According to r2SCAN, ScNiGa5 (space group P4/mmm) (remark: metallic, and in good metals electrons carry most of the heat) has a Wiedemann–Franz electronic thermal conductivity at 300 K of 52 W m⁻¹ K⁻¹, a ratio of bulk modulus to shear modulus of 1.99, a P-wave velocity VP of 4.93 km s⁻¹, a shear-wave speed cs of 2.70 km s⁻¹, an average acoustic velocity of 3.01 km s⁻¹, a Debye characteristic temperature of 357 K and a minimum phonon thermal conductivity of 0.91 W m⁻¹ K⁻¹.
According to r2SCAN, Sc4MgAg3 (space group Pmmm) (remark: metallic, and in good metals electrons carry most of the heat) has a Wiedemann–Franz electronic thermal conductivity at 300 K of 19 W m⁻¹ K⁻¹, a ratio of bulk modulus to shear modulus of 2.28, a P-wave velocity VP of 4.78 km s⁻¹, a shear-wave speed cs of 2.51 km s⁻¹, an average acoustic velocity of 2.81 km s⁻¹, a Debye characteristic temperature of 305 K and a minimum phonon thermal conductivity of 0.73 W m⁻¹ K⁻¹.
At the r2SCAN level, Ta2WSi2 (space group P4/mbm) (remark: metallic, and in good metals electrons carry most of the heat) shows a Wiedemann–Franz electronic thermal conductivity at 300 K of 18 W m⁻¹ K⁻¹, a ratio of bulk modulus to shear modulus of 1.75, a P-wave velocity VP of 5.67 km s⁻¹, a shear-wave speed cs of 3.23 km s⁻¹, an average acoustic velocity of 3.59 km s⁻¹, a Debye characteristic temperature of 431 K and a minimum phonon thermal conductivity of 1.1 W m⁻¹ K⁻¹.
According to r2SCAN, SrZn2GaSi (space group I4mm) (remark: metallic, and in good metals electrons carry most of the heat) has a Wiedemann–Franz electronic thermal conductivity at 300 K of 46 W m⁻¹ K⁻¹, a ratio of bulk modulus to shear modulus of 1.28, a P-wave velocity VP of 5.02 km s⁻¹, a shear-wave speed cs of 3.11 km s⁻¹, an average acoustic velocity of 3.43 km s⁻¹, a Debye characteristic temperature of 379 K and a minimum phonon thermal conductivity of 0.86 W m⁻¹ K⁻¹.
At the r2SCAN level, Mn3Co4As (space group I4/mmm) (remark: metallic, and in good metals electrons carry most of the heat) shows a Wiedemann–Franz estimate of the electron thermal conductivity in PBEsol at 300 K of 28 W m⁻¹ K⁻¹, a ratio of bulk modulus to shear modulus of 1.85, a P-wave velocity VP of 6.43 km s⁻¹, a shear-wave speed cs of 3.60 km s⁻¹, an average acoustic velocity of 4.01 km s⁻¹, a Debye characteristic temperature of 527 K and a minimum phonon thermal conductivity of 1.5 W m⁻¹ K⁻¹.
As measured, Ni3In (P63/mmc) has a Debye temperature of 297 K (single crystal, calorimetric, low-temperature specific heat). At the r2SCAN level, L12 Ni3In (remark: metallic, and in good metals electrons carry most of the heat) shows a Wiedemann–Franz estimate of the electron thermal conductivity in PBEsol at 300 K of 67 W m⁻¹ K⁻¹, a ratio of bulk modulus to shear modulus of 2.25, a P-wave velocity VP of 5.37 km s⁻¹, a shear-wave speed cs of 2.84 km s⁻¹, an average acoustic velocity of 3.17 km s⁻¹, a Debye characteristic temperature of 405 K and a minimum phonon thermal conductivity of 1.1 W m⁻¹ K⁻¹.
According to r2SCAN, ScZr2Bi (space group Cmcm) (remark: metallic, and in good metals electrons carry most of the heat) has a Wiedemann–Franz electronic thermal conductivity at 300 K of 9.1 W m⁻¹ K⁻¹, a ratio of bulk modulus to shear modulus of 2.15, a P-wave velocity VP of 4.18 km s⁻¹, a shear-wave speed cs of 2.24 km s⁻¹, an average acoustic velocity of 2.50 km s⁻¹, a Debye characteristic temperature of 257 K and a minimum phonon thermal conductivity of 0.57 W m⁻¹ K⁻¹.
At the r2SCAN level, Y8As3S4 (space group C2/m) (remark: metallic, and in good metals electrons carry most of the heat) shows a Wiedemann–Franz electronic thermal conductivity at 300 K of 16 W m⁻¹ K⁻¹, a ratio of bulk modulus to shear modulus of 1.57, a P-wave velocity VP of 5.60 km s⁻¹, a shear-wave speed cs of 3.29 km s⁻¹, an average acoustic velocity of 3.65 km s⁻¹, a Debye characteristic temperature of 378 K and a minimum phonon thermal conductivity of 0.82 W m⁻¹ K⁻¹.
At the r2SCAN level, Ba3Pt7B2 (space group R-3m) (remark: metallic, and in good metals electrons carry most of the heat) shows a Wiedemann–Franz electronic thermal conductivity at 300 K of 26 W m⁻¹ K⁻¹, a ratio of bulk modulus to shear modulus of 2.50, a P-wave velocity VP of 3.75 km s⁻¹, a shear-wave speed cs of 1.91 km s⁻¹, an average acoustic velocity of 2.15 km s⁻¹, a Debye characteristic temperature of 241 K and a minimum phonon thermal conductivity of 0.60 W m⁻¹ K⁻¹.
At the r2SCAN level, Nb2Mo (space group I4/mmm) (remark: metallic, and in good metals electrons carry most of the heat) shows a Wiedemann–Franz estimate of the electron thermal conductivity in PBEsol at 300 K of 89 W m⁻¹ K⁻¹, a ratio of bulk modulus to shear modulus of 3.77, a P-wave velocity VP of 5.49 km s⁻¹, a shear-wave speed cs of 2.43 km s⁻¹, an average acoustic velocity of 2.74 km s⁻¹, a Debye characteristic temperature of 317 K and a minimum phonon thermal conductivity of 0.87 W m⁻¹ K⁻¹.
At the r2SCAN level, TiGeSi (space group C2/c) (remark: metallic, and in good metals electrons carry most of the heat) shows a Wiedemann–Franz electronic thermal conductivity at 300 K of 55 W m⁻¹ K⁻¹, a ratio of bulk modulus to shear modulus of 1.28, a P-wave velocity VP of 7.06 km s⁻¹, a shear-wave speed cs of 4.37 km s⁻¹, an average acoustic velocity of 4.82 km s⁻¹, a Debye characteristic temperature of 583 K and a minimum phonon thermal conductivity of 1.5 W m⁻¹ K⁻¹.
According to r2SCAN, CaRu2Zn2B (space group P4/mmm) (remark: metallic, and in good metals electrons carry most of the heat) has a Wiedemann–Franz electronic thermal conductivity at 300 K of 14 W m⁻¹ K⁻¹, a ratio of bulk modulus to shear modulus of 2.27, a P-wave velocity VP of 5.33 km s⁻¹, a shear-wave speed cs of 2.81 km s⁻¹, an average acoustic velocity of 3.14 km s⁻¹, a Debye characteristic temperature of 373 K and a minimum phonon thermal conductivity of 0.97 W m⁻¹ K⁻¹.
At the r2SCAN level, MgRh6GeAs3 (space group P-6m2) (remark: metallic, and in good metals electrons carry most of the heat) shows a Wiedemann–Franz estimate of the electron thermal conductivity in PBEsol at 300 K of 12 W m⁻¹ K⁻¹, a ratio of bulk modulus to shear modulus of 3.17, a P-wave velocity VP of 5.39 km s⁻¹, a shear-wave speed cs of 2.54 km s⁻¹, an average acoustic velocity of 2.86 km s⁻¹, a Debye characteristic temperature of 344 K and a minimum phonon thermal conductivity of 0.95 W m⁻¹ K⁻¹.
According to r2SCAN, Zr8C3O2 (space group C2/m) (remark: metallic, and in good metals electrons carry most of the heat) has a Wiedemann–Franz electronic thermal conductivity at 300 K of 8.1 W m⁻¹ K⁻¹, a ratio of bulk modulus to shear modulus of 1.80, a P-wave velocity VP of 6.69 km s⁻¹, a shear-wave speed cs of 3.78 km s⁻¹, an average acoustic velocity of 4.20 km s⁻¹, a Debye characteristic temperature of 503 K and a minimum phonon thermal conductivity of 1.3 W m⁻¹ K⁻¹.
At the r2SCAN level, Li2IrGa (space group F-43m) (remark: metallic, and in good metals electrons carry most of the heat) shows a Wiedemann–Franz electronic thermal conductivity at 300 K of 110 W m⁻¹ K⁻¹, a ratio of bulk modulus to shear modulus of 2.39, a P-wave velocity VP of 4.34 km s⁻¹, a shear-wave speed cs of 2.25 km s⁻¹, an average acoustic velocity of 2.52 km s⁻¹, a Debye characteristic temperature of 318 K and a minimum phonon thermal conductivity of 0.88 W m⁻¹ K⁻¹.
According to r2SCAN, Y3NiPdCuAl3 (space group P-6) (remark: metallic, and in good metals electrons carry most of the heat) has a Wiedemann–Franz electronic thermal conductivity at 300 K of 22 W m⁻¹ K⁻¹, a ratio of bulk modulus to shear modulus of 2.33, a P-wave velocity VP of 5.16 km s⁻¹, a shear-wave speed cs of 2.70 km s⁻¹, an average acoustic velocity of 3.02 km s⁻¹, a Debye characteristic temperature of 336 K and a minimum phonon thermal conductivity of 0.82 W m⁻¹ K⁻¹.
At the r2SCAN level, SrRhGa6 (space group P4/mmm) (remark: metallic, and in good metals electrons carry most of the heat) shows a Wiedemann–Franz electronic thermal conductivity at 300 K of 34 W m⁻¹ K⁻¹, a ratio of bulk modulus to shear modulus of 2.32, a P-wave velocity VP of 4.31 km s⁻¹, a shear-wave speed cs of 2.25 km s⁻¹, an average acoustic velocity of 2.52 km s⁻¹, a Debye characteristic temperature of 281 K and a minimum phonon thermal conductivity of 0.69 W m⁻¹ K⁻¹.
According to r2SCAN, CaMgPd2Ga2 (space group P-3m1) (remark: metallic, and in good metals electrons carry most of the heat) has a Wiedemann–Franz electronic thermal conductivity at 300 K of 51 W m⁻¹ K⁻¹, a ratio of bulk modulus to shear modulus of 2.28, a P-wave velocity VP of 4.38 km s⁻¹, a shear-wave speed cs of 2.31 km s⁻¹, an average acoustic velocity of 2.58 km s⁻¹, a Debye characteristic temperature of 287 K and a minimum phonon thermal conductivity of 0.70 W m⁻¹ K⁻¹.
Measurements on YSn3 (Pm-3m) find a Debye temperature of 210 K (calorimetric). At the r2SCAN level, cubic YSn3 (remark: metallic, and in good metals electrons carry most of the heat) shows a Wiedemann–Franz electronic thermal conductivity at 300 K of 27 W m⁻¹ K⁻¹, a ratio of bulk modulus to shear modulus of 4.43, a P-wave velocity VP of 3.39 km s⁻¹, a shear-wave speed cs of 1.41 km s⁻¹, an average acoustic velocity of 1.60 km s⁻¹, a Debye characteristic temperature of 161 K and a minimum phonon thermal conductivity of 0.39 W m⁻¹ K⁻¹.
At the r2SCAN level, SrAu2Zn2 (space group I4/mmm) (remark: metallic, and in good metals electrons carry most of the heat) shows a Wiedemann–Franz electronic thermal conductivity at 300 K of 50 W m⁻¹ K⁻¹, a ratio of bulk modulus to shear modulus of 4.50, a P-wave velocity VP of 3.12 km s⁻¹, a shear-wave speed cs of 1.29 km s⁻¹, an average acoustic velocity of 1.46 km s⁻¹, a Debye characteristic temperature of 157 K and a minimum phonon thermal conductivity of 0.41 W m⁻¹ K⁻¹.
According to r2SCAN, AlB2 (space group P6/mmm) (remark: metallic, and in good metals electrons carry most of the heat) has a Wiedemann–Franz electronic thermal conductivity at 300 K of 180 W m⁻¹ K⁻¹, a ratio of bulk modulus to shear modulus of 1.55, a P-wave velocity VP of 10.6 km s⁻¹, a shear-wave speed cs of 6.27 km s⁻¹, an average acoustic velocity of 6.95 km s⁻¹, a Debye characteristic temperature of 1015 K and a minimum phonon thermal conductivity of 3.1 W m⁻¹ K⁻¹.
Measurements on Ni (Fm-3m) find a thermal conductivity of 94 W/(m K) (273.2 K, 99.99% pure). At the r2SCAN level, fcc Ni (at T = 300 K) (remark: metallic, and in good metals electrons carry most of the heat; the lattice part leaves out scattering by electrons, so may be too high) shows a Wiedemann–Franz estimate of the electron thermal conductivity in PBEsol at 300 K of 430 W m⁻¹ K⁻¹, a κ_lat of 41 W m⁻¹ K⁻¹, an isotopically pure lattice thermal conductivity of 52 W m⁻¹ K⁻¹, a lattice thermal conductivity at a grain size of 100 nm of 32 W m⁻¹ K⁻¹, a phonon thermal diffusivity Dph of 11 mm²/s, a heat capacity at constant volume (Cv) of 3.60 MJ/(m³ K) and a heat-capacity-weighted relative anharmonic linewidth (% of phonon frequency) of 0.57.
At the r2SCAN level, NdPt5 (space group P6/mmm) (remark: metallic, and in good metals electrons carry most of the heat) shows a Wiedemann–Franz electronic thermal conductivity at 300 K of 33 W m⁻¹ K⁻¹, a ratio of bulk modulus to shear modulus of 2.54, a P-wave velocity VP of 4.27 km s⁻¹, a shear-wave speed cs of 2.17 km s⁻¹, an average acoustic velocity of 2.43 km s⁻¹, a Debye characteristic temperature of 274 K and a minimum phonon thermal conductivity of 0.69 W m⁻¹ K⁻¹.
At the r2SCAN level, Li2Nd2Si3 (space group Cmcm) (remark: metallic, and in good metals electrons carry most of the heat) shows a Wiedemann–Franz electronic thermal conductivity at 300 K of 13 W m⁻¹ K⁻¹, a ratio of bulk modulus to shear modulus of 1.29, a P-wave velocity VP of 5.58 km s⁻¹, a shear-wave speed cs of 3.44 km s⁻¹, an average acoustic velocity of 3.80 km s⁻¹, a Debye characteristic temperature of 417 K and a minimum phonon thermal conductivity of 0.94 W m⁻¹ K⁻¹.